Reported measurements

Researchers measured Nb5Cu4Si4 (I4/m, Z = 2, diffraction) and found that its unit cell volume is 373.9 Å³.